Q: What does DFT (r2SCAN) give for VMo (Fd-3m) (remark: without LO-TO splitting)?
A: The ω_max(Γ) is 300 1/cm.

Q: What does PET-OMat-S (machine-learned potential) give for Nb3C (Cmcm) (remark: without LO-TO splitting)?
A: The ω_max(Γ) is 442 1/cm.

Q: What does SevenNet-0+D3(BJ) (machine-learned potential) give for CaBa2Se3 (P-3m1) (remark: without LO-TO splitting)?
A: The ω_max(Γ) is 188 1/cm.

Task: estimate the hybrid DFT (HSE06) result for CdCa2SeO6 (R-3) (remark: without LO-TO splitting).
Answer: ω_max(Γ) 744 1/cm

Task: estimate the PET-OMAD-S (machine-learned potential) result for Zn4Pd5Sc (P4/mmm) (remark: without LO-TO splitting).
Answer: ω_max(Γ) 257 1/cm

Task: estimate the r2SCAN+rVV10 result for C22H12MnO8 (P-1) (remark: without LO-TO splitting).
Answer: ω_max(Γ) 3206 1/cm

Q: What does hybrid DFT (HSE06) give for TaCr2Mn (F-43m) (+2.4% biaxial strain in the (111) plane) (remark: without LO-TO splitting)?
A: The ω_max(Γ) is 308 1/cm.

Q: What does HSE06+D3(BJ) give for In4Se3S (R3m) (+1% uniaxial strain along [11-20], other dimensions held) (remark: without LO-TO splitting)?
A: The ω_max(Γ) is 274 1/cm.

Q: What does DFT (PBEsol) give for InAlSTe (Pm) (+1% biaxial strain in the (001) plane) (remark: without LO-TO splitting)?
A: The ω_max(Γ) is 417 1/cm.

Q: What does DFT (r2SCAN) give for Y(SeO3)F (P21/m) (remark: without LO-TO splitting)?
A: The ω_max(Γ) is 866 1/cm.

Q: What does PET-OMAD-S (machine-learned potential) give for α-quartz GeO2 (P3121) (-1.5% biaxial strain in the (0001) plane) (remark: without LO-TO splitting)?
A: The ω_max(Γ) is 895 1/cm.
Experiment gives unstrained GeO2 (P3121) a highest zone-centre phonon of 960 cm⁻¹ (Raman).

Q: What does PET-OMat-S (machine-learned potential) give for SrRh2Al2 (P4/nmm) (remark: without LO-TO splitting)?
A: The ω_max(Γ) is 327 1/cm.

Task: estimate the DFT (r2SCAN) result for AlCd3ScO6 (R3m) (remark: without LO-TO splitting).
Answer: ω_max(Γ) 718 1/cm

Task: estimate the hybrid DFT (HSE06) result for Zn3AuCa (I4mm) (remark: without LO-TO splitting).
Answer: ω_max(Γ) 187 1/cm

Task: estimate the DFT (PBEsol) result for YGeNO2 (Imma) (remark: without LO-TO splitting).
Answer: ω_max(Γ) 766 1/cm

Task: estimate the r2SCAN+U+rVV10 result for NiRb2Cl6 (Fm-3m) (remark: without LO-TO splitting).
Answer: ω_max(Γ) 360 1/cm